DFT results

Formula; Symmetry; System; experimental value; Functional; Remark; Theoretical band-gap energy [eV]
Ba2CrVSO5; I4mm; -; -; LAK; not the ground state; 0.6
C₁₂H₁₄N₂O₄S; Pc; -; -; HSE; -; 3.8
Mg₂CoO₄; Fd3̄m; -; -; HSE; -; 2.6
Ca₄Cu₂Au₅; P2/m; -; -; r²SCAN; -; 0.0
KGaSnS₄; P1̄; -; KGaSnS4 (cubic, Pa-3): band gap = 2.1 eV; r2SCAN+rVV10; -; 2.6
YCrS₃; Pnma; -; -; HSE; -; 1.2
ordered Ge₀.₃₁₂₅Si₀.₆₈₇₅; P1; -; -; r²SCAN; -; 0.7
TaMoSb; P4/nmm; -; -; r2SCAN+rVV10; -; 0.0
LaRuZnGa2; P4/mmm; -; -; r²SCAN; -; 0.0
Na₃Zn₂RuO₆; C2/m; -; -; HSE; -; 2.5
LaY₃Pt₈; P3m1; -; -; r²SCAN; -; 0.0
BiVO4; Cc; -; -; G0W0 with spin-orbit coupling; -; 3.7
CsTe₂O₆; R3̄m; -; band gap = 1.36 eV (powder, diffuse reflectance); HSE; -; 1.6
GeBi₂Se₄; R3̄m; external pressure of 1 GPa; -; RS-DDH; -; 0.5
Zr₂AgAuZn₂; P6̄m2; external pressure of 7.5 GPa; -; HSE; -; 0.0
NaCdAs; F4̄3m; -; -; HSE; -; 0.3
ZnP₂N₄; R3̄; -; -; r²SCAN; -; 5.0
WGeAs(010) surface; C2/m; 4.9 Å slab; -; HSE; -; 0.0
Mo₂Al₃; I4/mmm; +1.2% isotropic strain within the (001) plane; -; AM05; -; 0.0
MgPt2Zn3Si2; P3m1; -; -; r²SCAN; -; 0.0
cubic calcium metasilicate perovskite; Pm3̄m; -; -; r²SCAN; -; 4.9
RbLi₂PuBr₆; R3; -; -; HSE; -; 3.4
CuInAl₂Ga₂O₈; Imm2; -; -; r2SCANh; -; 0.9
PbGeBr₄; C2; -; -; DD-r2SCANH; -; 3.8
Sn₃I₄Br₂; P3̄m1; -; -; HSE; -; 2.3
WAs₂O₈; C2/m; -; -; HSE; -; 4.1
ordered MgS₀.₂Se₀.₈(010) surface; Immm; 5.4 Å slab; -; HLE17; -; 3.2
MgV₂O₄; Cm; -; -; HSE; -; 2.7
BeCu₂GeSe₄; I4̄; -; -; HSE; -; 1.6
alpha-zinc diphosphide; P4₃2₁2; -; band gap = 2.18 eV (single crystal, 293 K); HSE; -; 2.2
BiGeTe₃; R3̄; -; -; HSE06+D3; -; 0.6
LiAgB₂S₄; I4̄; -; -; HSE12; -; 3.4